Simulation summary

Calculations on monoclinic CePO4 (cerium phosphate) (No. 14) with PBE0 yield a mean atomic volume of 12.6 A^3/atom. Measurements on CePO4 (P21/c) find a volume of 12.48 Å³/atom (diffraction). With r2SCAN, we obtain for tetragonal Li6NBr2Cl (No. 87) an E above hull of 27 meV atom⁻¹, a cohesive energy of 3.10 eV/atom and a calculated density of 2.51 g cm⁻³. Calculations on Al replacing Ge (Al_Ge) in a sheet of GeSe (germanium selenide) (3.7% Al substitution) with r2SCAN yield a height difference Δz between the highest and lowest atoms of 1.754 angstrom, a ⟨d_NN⟩ (dopant site, 3-fold coordination) of 2.435 angstrom and a per-atom area change ΔA/A_0 of 0.352 %. Calculations on monoclinic BaGeS3 (No. 12) with r²SCAN+rVV10 yield a CBM effective mass of 1.10 mₑ. With r²SCAN+rVV10, we obtain for monoclinic Pt2SnO6 (No. 12) (600 K) a median phonon MFP for thermal transport of 37 nm, a v_median of heat-carrying phonons of 3.8 km s⁻¹ and a median relaxation time of heat-carrying phonons of 9.7 ps. Calculations on orthorhombic K2AgAs (No. 63) with HSE06 yield a magnetic moment per atom of 0.00 μ_B/atom. With r²SCAN+rVV10, we obtain for the (1-10) surface of CaAg2F6 (P-1) (ending in F over F, F and CaAg2) a sphere-integrated magnetic moment of the topmost silver atoms of 0.56 μB. With HSE06, we obtain for tetragonal CaAuMnSi2 (No. 119) (remark: without LO-TO splitting) a highest-frequency Γ mode without LO–TO splitting of 428 cm^-1. Calculations on rhombohedral LaCuS2 (No. 166) with vdW-DF yield a calculated band-gap energy of 2.29 eV. Calculations on ZrNb2Si2 (P4/mbm) with r2SCAN (remark: metallic, and in good metals electrons carry most of the heat) yield a Wiedemann–Franz electronic thermal conductivity at 300 K of 28 W m⁻¹ K⁻¹, a B/G ratio of 1.48, a longitudinal elastic wave velocity (v_l) of 7.18 km s⁻¹, a transverse wave speed c_T of 4.28 km s⁻¹, a mean sound velocity v_m of 4.74 km s⁻¹, a Θ_D of 552 K and a minimum lattice thermal conductivity κ_min of 1.3 W m⁻¹ K⁻¹. Calculations on Mg6Ag5Au (Cmmm) with r2SCAN yield an unscreened intraband plasma energy of 7.94 eV, a smallest eigenvalue of the unscreened plasma frequency tensor of 7.85 eV, an energy of the lowest-lying plasmon of 8.00 eV, a −Re(ε)/Im(ε) at a wavelength of 633 nm of 0.82, an absorptance averaged over the solar spectrum in the opaque limit of 17 % and a visible transmittance T_vis at a film thickness of 10 nm of 21 %. Calculations on the O self-interstitial (O_i) in monoclinic SrAl2GeO6 (No. 15) with HSE06 yield a (+2/+1) defect level above the top of the valence band of 0.42 eV, a (+2/+1) defect level below the bottom of the conduction band of 5.19 eV, a (+1/0) defect level above the top of the valence band of 0.53 eV, a (+1/0) defect level below the bottom of the conduction band of 5.08 eV, a (0/-2) defect level above the top of the valence band of 2.86 eV and a (0/-2) defect level below the bottom of the conduction band of 2.75 eV.